Q: What does r2SCAN+rVV10 give for C7H7NO [P21/c]?
A: The 2p orbital population per C atom (occupied states) is 2.7, the occupied C 2p band centre relative to the VBM is -5.09 eV, the 1s orbital population per H atom (occupied states) is 0.7, the occupied H 1s band centre relative to the VBM is -5.91 eV, the 2p orbital population per O atom (occupied states) is 4.6 and the occupied O 2p band centre relative to the VBM is -4.07 eV.

Q: What does hybrid DFT (HSE06) give for valence-band holes in CuDySn [P63/mmc, hexagonal]?
A: The thermoelectric power at 600 K and a carrier density of 1e+18 cm⁻³ is -7 uV/K, the thermoelectric power at 600 K and a carrier density of 1e+19 cm⁻³ is -7 uV/K, the thermoelectric power at 600 K and a carrier density of 1e+20 cm⁻³ is -7 uV/K and the thermoelectric power at 600 K and a carrier density of 1e+21 cm⁻³ is -8 uV/K.

Q: What does r2SCAN+rVV10 give for melt-quenched amorphous Sn0.48In0.3Ga0.22O1.74 (remark: a learned potential made the glass)?
A: The optical dielectric constant is 4.25 and the total static dielectric constant is 15.6.

Q: What does r2SCAN+U and HSE06 give for CrLa2MgO6 [C2/m, monoclinic]?
A: The band center of the strongest IR absorption is 347 cm-1, the intensity of the strongest IR band is 1345 km/mol, the sum of infrared (IR) band intensities is 10620 km/mol and the highest longitudinal-optic (LO) polar mode frequency is 740 cm-1.

Q: What does DFT (r2SCAN) give for Al2B2Fe3 [P2/m, monoclinic]?
A: The maximum spin moment within an atomic sphere is 1.73 μB.

Q: What does DFT (PBEsol) give for the (11-20) surface plane of CuHf5Sn3 [P63/mcm, hexagonal]?
A: The work function φ is 4.3 eV.

Q: What does hybrid DFT (HSE06) give for PdAlTe4 [C2/m]?
A: The softest optical mode frequency at q = 0 (negative if unstable) is 66.03 cm-1.

Task: estimate the HSE06 with spin–orbit coupling result for Ag3CsS2 [C2/m, monoclinic].
Answer: intrinsic Seebeck coefficient at 900 K with DOS scattering -715 uV/K

Task: estimate the DFT (r2SCAN) result for 1T-LiS2V.
Answer: ρλ along the worst axis 441 ×10⁻¹⁶ Ω m²

Task: estimate the r2SCAN+rVV10 result for C8H6Cl3NO [Pc, monoclinic].
Answer: 2p orbital population per N atom (occupied states) 3.8, occupied N 2p band centre relative to the VBM -6.03 eV, 3p orbital population per Cl atom (occupied states) 5.0 and occupied Cl 3p band centre relative to the VBM -3.45 eV

Q: What does AM05 give for Hg2NBr [P63/mmc]?
A: The calculated largest eigenvalue gap in the neighborhood of the Fermi level is 0.956 eV and the calculated energy gap between occupied and unoccupied states is 0.956 eV.

Task: estimate the DFT (r2SCAN) result for Ba2Ca2Mg15 [R-3m].
Answer: DOS at the Fermi level 0.54 per eV per atom

Q: What does DFT (r2SCAN) give for RuTaV [I4mm, tetragonal]?
A: The V-site μ_spin magnitude (incl. SOC) is 0.48 μB.

Task: estimate the DFT (r2SCAN) result for Fe6CoIr [Cmmm].
Answer: imaginary part of the interband dielectric function at 3 eV 17 and imaginary part of the interband dielectric function at 5 eV 6.6

Task: estimate the hybrid DFT (HSE06) result for Hf2PdW [P4/mmm, tetragonal] (+4.5% strain applied along the [110] axis).
Answer: softest optical mode frequency at q = 0 (negative if unstable) 76.37 cm-1

Q: What does DFT (r2SCAN) give for AlGd3MgS7 [P63, hexagonal]?
A: The E_hull is 10 meV/atom, the atomisation energy per atom is 5.19 eV atom⁻¹ and the density is 4.86 g/cm³.

Q: What does r2SCAN with spin–orbit coupling give for valence-band holes in modified spinel Mg2O4Si?
A: The maximum PF/τ at 300 K is 15 ×10¹⁰ W/(m K² s), the maximum PF/τ at 600 K is 17 ×10¹⁰ W/(m K² s) and the maximum PF/τ at 900 K is 17 ×10¹⁰ W/(m K² s).

Q: What does r2SCAN+rVV10 give for C10H10O6 [P-1, triclinic]?
A: The average electron effective mass is 2.20 m₀.

Task: estimate the r2SCAN with spin–orbit coupling result for valence-band holes in CuP3Si2 [Imm2, orthorhombic] (remark: The undoped crystal's own electrons and holes change the coefficient by 10 μV/K or more up to 10²⁰ per cm³ at 300 K, up to 10²⁰ at 600 K and up to 10²⁰ at 900 K, and the second set's often at heavier doping and lower temperature too. Those values, of which some even have their sign reversed, hang on the overlap, and on giving electrons and holes the same relaxation time. r2SCAN can close a real gap. HSE06 gives these bands a gap of 0.27 eV).
Answer: thermoelectric power at 600 K and a carrier density of 1e+18 cm⁻³ -24 uV/K, thermoelectric power at 600 K and a carrier density of 1e+19 cm⁻³ -19 uV/K, thermoelectric power at 600 K and a carrier density of 1e+20 cm⁻³ 29 uV/K and thermoelectric power at 600 K and a carrier density of 1e+21 cm⁻³ 41 uV/K

Q: What does BEEF-vdW give for B4Cr3W [Pc, monoclinic]?
A: The ΔHf is -0.5 eV atom⁻¹.

Task: estimate the r2SCAN+rVV10 result for Br5In2MgTl [Cmc21, orthorhombic].
Answer: atomic volume 33 A^3/atom

Task: estimate the DFT (PBEsol) result for the (010) surface plane of AuCdCs2O [P21/m, monoclinic] (9.7 Å thick film).
Answer: γ_surf 0.3 J m-2

Q: What does DFT (r2SCAN) give for the (101) surface plane of AlRh4SnZn2 [P4/mmm, tetragonal] (a half layer of Rh termination above 2 Zn, 2 Rh and AlSn)?
A: The work function φ is 4.7 eV.

Q: What does DFT (r2SCAN) give for BCT-OZn?
A: The ΔHf is -1.6 eV atom⁻¹.
Experiment gives OZn (hexagonal, P63mc) a formation enthalpy of -1.816 eV/atom (298 K).

Task: estimate the r2SCAN+U result for Bi2Fe2H2O10Zn [P21/c, monoclinic].
Answer: shear modulus G 31 GPa and Young's modulus (Y) 81 GPa

Task: estimate the r2SCAN+rVV10 result for O8SSeSn [P-3, trigonal].
Answer: average electron effective mass 0.71 m₀

Q: What does r2SCAN+U give for Ba2K3NpO6 [C2/m, monoclinic]?
A: The atomic volume is 19 A^3/atom.

Q: What does DFT (r2SCAN) give for F6ZnZr [R-3, rhombohedral]?
A: The average electron effective mass is 5.00 m₀.

Task: estimate the r2SCAN+rVV10 result for Nb3Rh2As2 [P-3].
Answer: atomic volume 16 A^3/atom

Q: What does r2SCAN+D3(BJ) give for HP1-S2Si ([010] axis strained by +2.4%, remaining dimensions unchanged) (remark: without LO-TO splitting)?
A: The highest Γ-point phonon frequency is 604 cm-1.
When unstrained S2Si (bulk chain structure of edge-sharing tetrahedra, Ibam) is measured, the highest zone-centre phonon is 630 cm⁻¹ (Raman).

Task: estimate the DFT (r2SCAN) result for Al2NbNi8Rh [P4/mmm, tetragonal] (remark: metallic, and in good metals electrons carry most of the heat).
Answer: Pugh's ratio B/G 2.08, longitudinal sound velocity 6.41 km/s, sound velocity vT (shear mode) 3.47 km/s, average sound speed v_avg 3.87 km/s, θD 508 K and minimum lattice contribution to the thermal conductivity 1.4 W/mK

Q: What does DFT (r2SCAN) give for Au4In3Sn3 [Cm, monoclinic]?
A: The calculated Eg^SOC is 0.00 eV.